Simulation summary

As measured, SiO2 (P42/mnm) at ambient pressure has an optical gap of 8.75 eV (single crystal, 290 K, optical absorption threshold). stishovite (SiO2) in P4_2/mnm (at 5 gigapascals) was studied in TASK, where its calculated E_gap equals 8.1 eV.
half-Heusler HfPtGe in F-43m (under uniaxial strain of +0.8% in the [001] direction) was studied in AM05 (remark: doubtful), where its CBM effective mass equals 1.02 m_e.
PbSb2O6 in P-31m (at 3 GPa) was studied in PBEsol, where its relative volume change equals -3.047 %.
KIr2As2 in I4/mmm was studied in PBEsol with the coupling to phonons, where its γ equals 4.30 mJ/(mol K²).
Ir4SnB2 in I4/mcm was studied in r2SCAN, where its net spin moment equals 0.0 μ_B/atom.
Measurements on Sr2NiTeO6 (monoclinic distorted perovskite, C2/m) find a density of 6.15 g/cm³ (X-ray density, X-ray diffraction). Within r2SCAN, Sr2NiTeO6 in P-1 is found to have a mass density of 6.15 g/cm^3, an energy above the convex hull of competing phases of -35 meV atom⁻¹ and a cohesive energy of the solid of 4.89 eV/atom.
Within r²SCAN+U+rVV10, Cs3FeCl2F4 in P4/mmm is found to have a mass density of 4.32 g/cm^3 and an energy above the convex hull of competing phases of 2 meV atom⁻¹.
Within PBEsol, the (11-20) MnHgSeTe surface in P3m1 (film thickness 6.6 Å) (remark: not the ground state) is found to have a surface energy per unit area of 0.3 J/m2.